AlB2-type MnB2 (P6/mmm): theory against experiment

Heat capacity at 300 K. Calculations give 48.9 J/(K mol MnB2) with r²SCAN and 48.9 J/(K mol MnB2) with r2SCAN, quasi-harmonic to first order, at constant pressure, with the electrons' part, if any. Experiment gives 53.6 J/(mol K) (heat capacity, hexagonal, 298.15 K).

Debye temperature. Calculations give 910 K with vdW-DF3-opt2, 907 K with optB86b-vdW, 905 K with rev-vdW-DF2, 901 K with HSE, 950 K with LDA, 901 K with r²SCAN, 918 K with r2SCAN+D3, 920 K with vdW-DF-cx, 943 K with PBE+D3, 909 K with BEEF-vdW, 818 K with vdW-DF2, 908 K with GGA-PBE, 942 K with GGA-PBEsol and 919 K with MS2. In the lab it is 632 K (calorimetric, low-temperature specific heat) and 630 K (calorimetric, low-temperature heat capacity).

Volume. Calculations give 7.67 Å³/atom with rVV10, 7.7 Å³/atom with MS2, 7.82 Å³/atom with r2SCAN+rVV10, 7.65 Å³/atom with GGA-PBE, 7.409 Å³/atom with GGA-PBEsol, 8.43 Å³/atom with B3LYP, 7.82 Å³/atom with SCAN, 8.22 Å³/atom with LAK, 7.208 Å³/atom with LDA, 8.268 Å³/atom with HSE, 7.77 Å³/atom with r2SCAN+D4, 7.87 Å³/atom with r²SCAN, 8.26 Å³/atom with PBE0 and 7.492 Å³/atom with SevenNet-l3i5 (machine-learned potential). Experiment gives 7.93 Å³/atom (diffraction) and 7.92 Å³/atom (diffraction).